Crystal & Space group & System & Method & Theoretical band gap [eV] & experiment \\
\hline
Na3Ce2VSe6 & C2/m & - & HSE06 & 1.76 & - \\
trigonal I1 Ir1 O6 Rb1 & P312, trigonal & - & HSE06 & 1.66 & - \\
BeCu2Cl4 & I-42m & at 16 GPa & HSE06 & 4.54 & - \\
hexagonal Cu5 Pd1 & P$\bar{6}$2m, hexagonal & on the lattice of PdZn5 & PBEsol & 0.00 & - \\
monoclinic Br2 Cl4 Rb2 U1 & C2/m, monoclinic & - & HSE06 & 3.17 & - \\
monoclinic Cu1 Mg1 Sb1 Se3 & P2$_{1}$/m, monoclinic & - & r²SCAN & 0.00 & - \\
tetragonal Co1 Rh4 Zr5 & P4/mmm, tetragonal & on the lattice of Ti5Rh4Co & r²SCAN & 0.00 & - \\
cubic Ag4 Ca1 Zn1 & F$\bar{4}$3m, cubic & - & PBEsol & 0.00 & - \\
orthorhombic Mg2 Sc1 Sn3 & Cmmm, orthorhombic & (010) slab, 14.3 Å film & HSE06 & 0.00 & - \\
trigonal Bi1 In1 Se3 & P321, trigonal & - & r2SCAN+rVV10 & 1.02 & Bi1 In1 Se3 (alloy, R-3m): band gap = 0.85 eV (film, optical) \\
rhombohedral Ni1 Pt3 & R$\bar{3}$m, rhombohedral & (11$\bar{2}$0) slab, 4.1 Å film & HSE06 & 0.00 & - \\
monoclinic Na2 Se3 U1 & C2/m, monoclinic & - & HSE06 & 2.20 & - \\